When SiCl3F (space group No. 62) is calculated with r²SCAN+rVV10 shifted to the HSE06 gap, the static refractive index n(0) is 1.56, the ion-clamped dielectric constant is 2.45, the index of refraction at 589 nm is 1.58, the long-wavelength Δn is 0.089, the optical birefringence at 589 nm is 0.095 and the Abbe value is 56.
When YZr3F15 (yttrium zirconium fluoride) (space group No. 15) is calculated with r2SCAN, the average volume per atom is 13.2 Å3/atom.
We ran r2SCAN on Ni11Ir intermetallic (space group No. 129) and found that its crystallographic density Dx is 10.58 g/cm^3, its E_hull (compound itself excluded from the hull) is 42 meV per atom, its cohesive energy per atom is 4.82 eV/atom and its Fermi-level density of states is 1.22 per eV per atom.
We ran AM05 on orthorhombic SiSe2 (space group No. 72) (remark: it relaxed far from the starting structure) and found that its lattice parameter a is 11.293 Å, its cell parameter along the b axis is 20.191 Å and its unit-cell edge length c is 5.878 Å. As measured, it has a = 5.76, b = 6.03, c = 9.76 Å (diffraction, on the paper's own axes).
We ran r2SCAN on LaBS3 (space group P21/m) and found that its elastic stiffness constant C44 is 7.4 GPa, its elastic stiffness constant C55 is 5.1 GPa, its elastic stiffness constant C66 is 17.7 GPa, its elastic stiffness constant C15 is 0.8 GPa, its elastic stiffness constant C25 is 0.1 GPa and its elastic stiffness constant C35 is -3.3 GPa.
When Sc2Cu4Zn3 intermetallic (space group No. 12) is calculated with r2SCAN, the 3d-projected local density of states at the Fermi level per eV per scandium atom is 1.07, the 3d-projected local density of states at the Fermi level per eV per copper atom is 0.11 and the 3d-projected local density of states at the Fermi level per eV per zinc atom is 0.010.
When Zn7PbSi8Sb4As12 (space group No. 1) is calculated with r²SCANh, the net magnetic moment μ is 0.00 Bohr magnetons per atom.
We ran r2SCAN on CaAu3Sb (calcium gold antimonide) (space group No. 14) and found that its per-atom electron population of the occupied Au(5d) states is 9.8, its centroid of the occupied Au 5d PDOS (EF = 0) is -4.46 eV, its per-atom electron population of the occupied Sb(5s) states is 1.8, its centroid of the occupied Sb 5s PDOS (EF = 0) is -9.49 eV, its per-atom electron population of the occupied Sb(5p) states is 3.9 and its centroid of the occupied Sb 5p PDOS (EF = 0) is -3.23 eV.